tetragonal lithamide was studied in BSE on r2SCAN, where its nitrogen K-edge XANES linear dichroic signal equals 1.86 Mb and its BSE core-exciton binding energy of the first N K-edge peak equals 2.3 eV.
Within r2SCAN meta-GGA, AmYbO$_{4}$ (R$\bar{3}$m) is found to have an absorption cross section per unit volume of a small sphere in water from 400 to 700 nm of 13 μm²/μm³ and an absorption cross section per unit volume of a small sphere in water from 700 to 1350 nm of 10 μm²/μm³.
Within PET-OMAD-S (machine-learned potential), Cu2CdGeS2Se2 (Fmm2) is found to have a lowest q = 0 optical phonon frequency ν$_{opt}$ (minus sign if imaginary) of 49.45 cm^-1.
Within HSE06 with spin–orbit coupling, AlAs0.875Sb0.125/Ge on Ge(110) is found to have a valence-band edge of AlAs$_{0.875}$Sb$_{0.125}$ above that of Ge of -0.951 eV, a theoretical bandgap of AlAs$_{0.875}$Sb$_{0.125}$ of 1.596 eV and a theoretical bandgap of Ge of 0.716 eV.
Within r2SCAN meta-GGA, a (211)-oriented InPd$_{2}$Dy$_{2}$ surface (P4/mbm) is found to have an E$_{vac}$ − E$_{F}$ of 3.57 eV.
tin(II) oxide (SnO) (Pca2$_{1}$) was studied in SCAN+rVV10, where its average volume per atom equals 18.8 Å³/atom. As measured, SnO (P4/nmm) has a volume of 18.13 Å³/atom (296 K, diffraction).
SnMgCa (P4/nmm) (300 K) was studied in r2SCAN meta-GGA, where its κ$_{ph}$ ∥ a equals 4.8 W/(m K), its lattice thermal conductivity along [010] equals 4.8 W/(m K) and its phonon thermal conductivity parallel to c equals 3.6 W/(m K).
Within r2SCAN meta-GGA, Bi$_{2}$CrZr$_{4}$ (I4/mcm) is found to have an avg. spin mag. moment per Cr integration sphere of 1.87 μB.
NpBr2F (R3m) was studied in r2SCAN+rVV10, where its effective density of states in the valence band at 300 K equals 8.4e+20 cm⁻³, its energy separation to the next valence band of the same spin equals 0.00 eV and its splitting between the highest spin-up and highest spin-down valence states equals 1.91 eV.
Within r2SCAN meta-GGA, Pb$_{3}$Ag$_{3}$Eu$_{2}$Ca (P$\bar{6}$m2) is found to have a formation energy of -0.49 eV/atom.
Conduction-band electrons in InTeS (P2$_{1}$/c) was studied in HSE06 with spin–orbit coupling, where its max. power factor/τ (T = 300 K) equals 5.1 ×10¹⁰ W/(m K² s), its max. power factor/τ (T = 600 K) equals 15 ×10¹⁰ W/(m K² s) and its max. power factor/τ (T = 900 K) equals 25 ×10¹⁰ W/(m K² s).
Within vdW-DF3-opt2, In$_{2}$PbS$_{2}$Te$_{2}$ (R3m) is found to have a theoretical VBM–CBM gap of 0.00 eV.
AgGeSbO5 (C2/c) was studied in r2SCAN with spin–orbit coupling (remark: The undoped crystal's own electrons and holes change the coefficient by 10 μV/K or more up to 10¹⁸ per cm³ at 600 K and up to 10²⁰ at 900 K, and the second set's often at heavier doping and lower temperature too. Those values, of which some even have their sign reversed, hang on the gap, and on giving electrons and holes the same relaxation time. r2SCAN usually makes a gap too narrow. HSE06 gives these bands a gap of 2.05 eV; The holes are so heavy that they may hop rather than move in bands, which the calculation assumes), where its intrinsic Seebeck coefficient at 600 K equals -646 μV/K and its intrinsic Seebeck coefficient at 900 K equals -434 μV/K.
Within r2SCAN meta-GGA, MgAgPO$_{4}$ (P$\bar{1}$) is found to have a stiffness coefficient c$_{11}$ of 76.6 GPa, a stiffness coefficient c$_{12}$ of 39.5 GPa, a stiffness coefficient c$_{13}$ of 30.5 GPa, a stiffness coefficient c$_{22}$ of 228 GPa, a stiffness coefficient c$_{23}$ of 82.4 GPa and a stiffness coefficient c$_{33}$ of 179 GPa.
Ta2Ge (I4/mcm) was studied in PBEsol with spin–orbit coupling, where its superconducting gap parameter Δ equals 0.11 meV, its London penetration length equals 93 nm, its ξ equals 380 nm, its renormalized Sommerfeld coefficient γ$_{0}$(1 + λ$_{ep}$) equals 5.4 mJ/(K² mol of formula units), its spin-summed Fermi-level DOS equals 0.52 per eV per atom and its plasma frequency equals 2.6 eV.
rhombohedral BiFeO3 (R3c) (+5.4% shear strain between [0001] and [11-20]) was studied in HSE06+BSE, where its binding energy E$_{b}$ of the lowest-energy direct exciton equals 0.365 eV, its lowest dipole-allowed exciton energy equals 3.192 eV and its n$_{BSE}$(589 nm) equals 2.695. In experiments on BiFeO3 (R3c), the refractive index is 2.6 (film, at 635 nm, approximate, on quartz, grown at 700 °C, transmission).